DFT results

Li2MnH4 [Pbam]
functional: r²SCAN
largest atomic magnetic moment: 3.42 μ_B
magnetization: 0.00 T
energy by which FM order is favored over the best competing order: -31 meV per magnetic atom

MnFeP2O7 [Pc]
functional: r2SCAN+U
largest atomic magnetic moment: 4.10 μ_B
magnetization: 0.00 T
energy by which FM order is favored over the best competing order: -4.6 meV per magnetic atom

K2MnRuO4 [P2/m]
functional: r2SCAN+U
remark: the magnetic order is undecided
largest atomic magnetic moment: 4.11 μ_B
magnetization: 0.00 T
energy by which FM order is favored over the best competing order: -107 meV per magnetic atom

NpFe4Al8 [I4/mmm]
functional: r²SCAN
largest atomic magnetic moment: 3.45 μ_B
magnetization: 0.22 T
magnitude of the spin polarisation P at the Fermi energy: 1 %
energy by which FM order is favored over the best competing order: -25 meV per magnetic atom

MnF2·2H2O [Imm2]
functional: r2SCAN+rVV10
largest atomic magnetic moment: 4.13 μ_B
magnetization: 0.00 T
energy by which FM order is favored over the best competing order: -32 meV per magnetic atom

Ba2MnSb2O [I-4m2]
functional: r²SCAN
largest atomic magnetic moment: 4.15 μ_B
magnetization: 0.00 T
magnitude of the spin polarisation P at the Fermi energy: 48 %
energy by which FM order is favored over the best competing order: -328 meV per magnetic atom

Ca2ZnGe2 [P4/mbm]
functional: r²SCAN
largest atomic magnetic moment: 0.03 μ_B
magnetization: 0.03 T
magnitude of the spin polarisation P at the Fermi energy: 8 %

cubic perovskite TlMnCl3 [Pm-3m]
functional: r2SCAN+U
largest atomic magnetic moment: 4.45 μ_B
magnetization: 0.00 T
energy by which FM order is favored over the best competing order: -43 meV per magnetic atom
experiment: TlMnCl3 (phase not stated): ordered moment = 4.7 μB (for Mn, 77 K)

BiVI5Br [P1]
functional: r2SCAN+rVV10
largest atomic magnetic moment: 1.88 μ_B
magnetization: 0.08 T
energy by which FM order is favored over the best competing order: 3 meV per magnetic atom

SrCuIO6 [P2/m]
functional: r²SCAN
largest atomic magnetic moment: 0.96 μ_B
magnetization: 0.00 T
energy by which FM order is favored over the best competing order: -52 meV per magnetic atom

cubic CuZrF6
functional: r²SCAN
remark: the magnetic order is undecided
largest atomic magnetic moment: 0.82 μ_B
magnetization: 0.09 T
energy by which FM order is favored over the best competing order: 0.0 meV per magnetic atom

Tl2NiMnO6 [R-3]
functional: r2SCAN+U
largest atomic magnetic moment: 2.76 μ_B
magnetization: 0.53 T
energy by which FM order is favored over the best competing order: 19 meV per magnetic atom

CoRh2Se4 [Fd-3m]
functional: r2SCAN+rVV10
largest atomic magnetic moment: 2.06 μ_B
magnetization: 0.00 T
energy by which FM order is favored over the best competing order: -150 meV per magnetic atom

FrFeF3 [C2/c]
functional: r2SCAN+U
remark: the magnetic order is undecided
largest atomic magnetic moment: 3.44 μ_B
magnetization: 0.48 T
energy by which FM order is favored over the best competing order: 0.0 meV per magnetic atom

NiMnF4 [I41md]
functional: r²SCAN
largest atomic magnetic moment: 4.17 μ_B
magnetization: 0.00 T
energy by which FM order is favored over the best competing order: -44 meV per magnetic atom

Ni2PdI6 [P-31m]
functional: r2SCAN+rVV10
largest atomic magnetic moment: 1.41 μ_B
magnetization: 0.00 T
energy by which FM order is favored over the best competing order: -23 meV per magnetic atom

GdHf3H8 [Pm-3m]
functional: r²SCAN
remark: the magnetic order is undecided
largest atomic magnetic moment: 6.86 μ_B
magnetization: 0.75 T
magnitude of the spin polarisation P at the Fermi energy: 23 %
energy by which FM order is favored over the best competing order: 3 meV per magnetic atom

RbNiF4 [P-1]
functional: PBE
largest atomic magnetic moment: 0.86 μ_B
magnetization: 0.02 T
magnitude of the spin polarisation P at the Fermi energy: 12 %
energy by which FM order is favored over the best competing order: -2 meV per magnetic atom

MnFeGe2 [P21]
functional: r²SCAN
largest atomic magnetic moment: 2.97 μ_B
magnetization: 1.01 T
magnitude of the spin polarisation P at the Fermi energy: 3 %
energy by which FM order is favored over the best competing order: 9 meV per magnetic atom

CuCrO4 [I-4]
functional: r²SCAN
remark: the magnetic order is undecided
largest atomic magnetic moment: 0.63 μ_B
magnetization: 0.14 T
energy by which FM order is favored over the best competing order: 0.0 meV per magnetic atom

K2MnCl4 [I-42m]
functional: r2SCAN+U
largest atomic magnetic moment: 4.35 μ_B
magnetization: 0.20 T
energy by which FM order is favored over the best competing order: 0.0 meV per magnetic atom

BaFeSi [P63/mmc]
functional: r²SCAN
largest atomic magnetic moment: 2.94 μ_B
magnetization: 0.00 T
energy by which FM order is favored over the best competing order: -128 meV per magnetic atom

Co2PtS3 [P-4m2]
functional: r2SCAN+rVV10
largest atomic magnetic moment: 2.09 μ_B
energy by which FM order is favored over the best competing order: -190 meV per magnetic atom

Pu7Mg5B6 [P31m]
functional: PBE
largest atomic magnetic moment: 5.38 μ_B
magnetization: 0.00 T
magnitude of the spin polarisation P at the Fermi energy: 0.0 %
energy by which FM order is favored over the best competing order: -151.6 meV per magnetic atom

Mn4Rh3Te4 [P-43m]
functional: r2SCAN+rVV10
largest atomic magnetic moment: 4.13 μ_B
magnetization: 0.90 T
magnitude of the spin polarisation P at the Fermi energy: 81 %
energy by which FM order is favored over the best competing order: 64.4 meV per magnetic atom

U2ZrB2N3 [Cmmm]
functional: r²SCAN
largest atomic magnetic moment: 1.19 μ_B
magnetization: 0.00 T
magnitude of the spin polarisation P at the Fermi energy: 0.0 %
energy by which FM order is favored over the best competing order: -30 meV per magnetic atom

Ca2CoO3 [Fddd]
functional: r2SCAN+U
remark: the magnetic order is undecided
largest atomic magnetic moment: 2.66 μ_B
magnetization: 0.47 T

CuAc2O4 [I4/mmm]
functional: r²SCAN
largest atomic magnetic moment: 0.47 μ_B
magnetization: 0.00 T
energy by which FM order is favored over the best competing order: -37 meV per magnetic atom

TlUS3 [Pnma]
functional: r2SCAN+rVV10
largest atomic magnetic moment: 1.16 μ_B
magnetization: 0.00 T

Tl2Ni(PO4)(OH) [P21]
functional: r²SCAN
remark: the magnetic order is undecided
largest atomic magnetic moment: 1.64 μ_B
magnetization: 0.15 T
energy by which FM order is favored over the best competing order: 0.0 meV per magnetic atom

Lu5Mn6C9 [I-43m]
functional: r²SCAN
largest atomic magnetic moment: 1.87 μ_B
magnetization: 0.00 T
magnitude of the spin polarisation P at the Fermi energy: 0.0 %
energy by which FM order is favored over the best competing order: -167 meV per magnetic atom

MnCoRhSb [F-43m]
functional: r²SCAN
largest atomic magnetic moment: 3.88 μ_B
magnetization: 1.19 T
magnitude of the spin polarisation P at the Fermi energy: 100 %
energy by which FM order is favored over the best competing order: 190 meV per magnetic atom
experiment: MnCoRhSb (alloy, F-43m): saturation moment per atom = 1.375 μB (5 K, SQUID magnetometry)